AlF3 (01−12) with an In (101) overlayer
functional: r²SCAN+rVV10 with HSE06 band edges
electron barrier: 1.36 eV

potassium hexabromoselenate (P4/mnc, No. 128), Br self-interstitial (Br(i)), in equilibrium with the phases into which the crystal would decompose
functional: r²SCAN+rVV10 with HSE06 band edges
formation energy with Fermi level in mid gap: 1.52 eV

Ba2Pd6SnSb (C2/m, No. 12)
functional: r2SCAN
states at the Fermi level: 0.42 per eV per atom

P-31m Ta2N (11-2-1)/Fm-3m PbS (110) interface
functional: r²SCAN+rVV10
shortest distance across: 2.44 Å

RbOsH2Br8 (P-1, No. 2)
functional: r²SCAN+rVV10
electron effective mass: 4.30 electron masses

GaP0.25As0.75 (P63mc), random alloy
functional: HSE06
computed band gap with spin-orbit coupling: 1.51 eV
expt.: GaP0.25As0.75 (alloy, F-43m): band gap = 1.72 eV (film, photoluminescence)

InGa3Al3P7 (R3m, No. 160)
functional: r2SCAN
remark: doubtful
mean lattice thermal conductivity at 300 K: 32.24 W/(m K)
lattice thermal conductivity across the c axis at 300 K: 39.81 W/(m K)
mean lattice thermal conductivity at 300 K with a single isotope of each element: 32.96 W/(m K)

gadolinium nickelate (R-3c, No. 167)
functional: PET-OMat-S (machine-learned potential)
lowest optical phonon at the zone centre (negative if imaginary): 26.23 cm⁻¹

NaBeAs (P63/mmc, No. 194), (0001) surface plane
functional: r²SCAN+rVV10
surface semilocal ionisation energy: 1.93 eV
surface semilocal electron affinity: 0.28 eV

Sc3TaIr4 (I4/mmm, No. 139)
functional: r2SCAN
plasma frequency: 5.23 eV
rms Fermi velocity: 5.48 ×10⁵ m/s
resistivity times mean free path: 10.2 ×10⁻¹⁶ Ω m²
lowest plasma frequency: 2.02 eV
highest plasma frequency: 6.24 eV
resistivity times mean free path along best axis: 7.25 ×10⁻¹⁶ Ω m²

C14 MgCo2 (P63/mmc, No. 194)
functional: PBEsol+DMFT at 600 K with a fixed double counting
magnetic ions' share of the states at the poorer edge of the gap by DMFT, taken as 0 if there is no gap or a wide band sets it: 0.00 %

Cs2HgBrCl3 (Immm)
functional: r²SCAN+rVV10
electrons per atom (filled shells, Cs 5p): 6.0
band centre from the valence band top (filled shells, Cs 5p): -7.13 eV
electrons per atom (filled shells, Hg 5d): 10
band centre from the valence band top (filled shells, Hg 5d): -5.83 eV
electrons per atom (filled shells, Br 4p): 5.6
band centre from the valence band top (filled shells, Br 4p): -1.87 eV